HSE06 hybrid DFT gives a native Si interstitial in pectolite (NaCa2Si3O8(OH)) a charge-state transition level (2+/4+) referenced to the VBM of 3.04 eV, a charge-state transition level (2+/4+) under the CBM of 3.72 eV, a charge-state transition level (1+/2+) referenced to the VBM of 4.65 eV, a charge-state transition level (1+/2+) under the CBM of 2.11 eV, a charge-state transition level (0/1+) referenced to the VBM of 4.68 eV and a charge-state transition level (0/1+) under the CBM of 2.08 eV. r2SCAN meta-GGA predicts that cubic Cs3CrH6 (space group Fm-3m, #225) has a distance between the nearest chromium and hydrogen atoms of 1.75 Å and a distance between the nearest cesium and hydrogen atoms of 2.87 Å. PBEsol+SOC predicts that a (0 0 1)-oriented surface of orthorhombic UPt (space group Cmcm, #63) (t_film = 6.0 Å) (remark: doubtful) has a density of states within about 0.2 eV of the Fermi energy of 2.861 states/eV per atom, a maximum site-projected spin moment of 1.200 Bohr magnetons and a max. abs. orbital moment on a single atom of 1.017 Bohr magnetons. r2SCAN meta-GGA gives ramsdellite TiO2 (space group Pnma, #62) a calculated volume deformation potential of the minimum direct band gap of -2.00 eV and a bulk modulus −V(∂P/∂V) of 81.6 GPa. Experimentally, TiO2 (Pnma) has a bulk modulus of 309 GPa (quasi-hydrostatic compression in a laser-heated diamond anvil cell). r2SCAN+rVV10 gives orthorhombic Ba4AlBi8 (space group Pmm2, #25) a calculated electronic band gap of 0.00 eV. r2SCAN meta-GGA predicts that orthorhombic Hf5Ru6In (space group Immm, #71) has an imaginary part of the interband dielectric function at 3 eV of 20 and an imaginary part of the interband dielectric function at 5 eV of 14. r2SCAN and HSE06 predicts that NaCuZr2F11 (space group P-1) has an ω_LO,max of 684 cm⁻¹. r2SCAN with HSE06 band edges predicts that Ga on the Y site in yttrium gallium garnet (Y3Ga5O12) (at the chemical potential limit most favorable to the defect) (remark: further charges may be stable) has a defect formation energy at mid-gap of 1.82 eV.